MnB₂H₈ (I4₁/acd, no. 142)
functional: DFT (r2SCAN)
electron effective mass m*: 8.10 m_e

NiO (P4₂/mmc, no. 131)
functional: rev-vdW-DF2
calculated band gap E_g: 0.00 eV
lab value: NiO (rocksalt (cubic), Fm-3m): band gap 4.3 eV